First-principles data

Crystal	Space group	System	Method	Calculated electronic band gap [eV]	measured
trigonal CaCd₂P₂	P3̄m1	-	LDA	0.77	band gap 1.58 eV (powder, photoluminescence)
rhombohedral W₂Be₂SiC₄	R3̄m	-	HSE06	0.00	-
CuFeO2	C2/m	+2.4% biaxial strain in the (001) plane	LDA+U	1.07	unstrained CuFeO2 (delafossite, R-3m): band gap 1.5 eV (indirect, approximate)
monoclinic LaPO₄	-	on the r2SCAN structure	HSE06	7.47	band gap 8.7 eV
Cs2AgInCl6 double perovskite	Fm-3m	-	r2SCAN+rVV10	1.54	-
rhombohedral ordered Y₂Ge₀.₂₅Si₀.₇₅Te	R3̄m	-	HSE06	0.00	-
orthorhombic Sr₂ScAlSe₅	Cmc2₁	-	HSE06	2.41	-
monoclinic WMo₂Te₆	C2/m	-	rev-vdW-DF2	0.00	-
Cd2I3Br	Pmm2	-	HSE06	3.01	-
Yb2Cu2Al	Immm	-	r2SCAN	0.00	-
monoclinic Al₄GaNPAs₃	Cm	-	HSE06	1.18	-
hexagonal Hg₃AsS₄Cl	P6₃mc	-	HSE06	2.52	optical gap 2.41 eV (taken as an indirect gap, at room temperature, from a Tauc plot of absorption, on a single crystal)
monoclinic Pd₈Au₂Te	C2/m	-	HSE06	0.00	-
trigonal W₃O₇	P3	-	r2SCAN	0.00	-
tetragonal Ni₂CuIn	P4/mmm	on the lattice of Pd2CuIn	r2SCAN+rVV10	0.00	-
monoclinic ordered K₁.₅Na₀.₅HfS₃	C2/m	-	HSE06	3.21	-
tetragonal In₃Ti₈O₄Te₈	P4/mmm	-	r2SCAN	0.00	-
rhombohedral Sc₂CO	R3̄m	-	HSE06	0.39	-
KAl(CN2)2	I-42d	-	HSE06	6.23	-
orthorhombic CS₂	Cmce	-	HSE06+D3	4.25	-
C10H2F4	P21/c	-	r2SCAN+rVV10	3.02	-
rhombohedral Ca₃Ge₂S₂	R3̄m	-	HSE06	0.68	-
Cu2CdSnS3Se	Cm	Cm order with 67% unlike pairs	B3LYP	1.26	-
hexagonal LaYPt₄In₂	P6̄m2	-	r2SCAN	0.00	-
orthorhombic Fe₆In₅Pb	Immm	-	SOGGA11	0.00	-
B8P5Sb3	Pm	-	HSE06	0.84	-
orthorhombic BaMnO₂Br	Cmcm	-	HSE06	4.74	-
cubic K₂SnCl₆	-	-	GW (G₀W₀@PBEsol)	4.92	-
monoclinic Zr₂SnO₆	P2₁/c	-	r2SCAN+rVV10	4.16	-
rhombohedral RuZrNbN₂	R3m	-3% uniaxial strain along [0001], other dimensions held	rSCAN	0.00	-
rhombohedral Zn₂Sc₂O₅	R3m	-	GW (G₀W₀@r2SCAN)	4.68	-
tetragonal Y₂NiIn	P4/mmm	-	HISS	0.00	-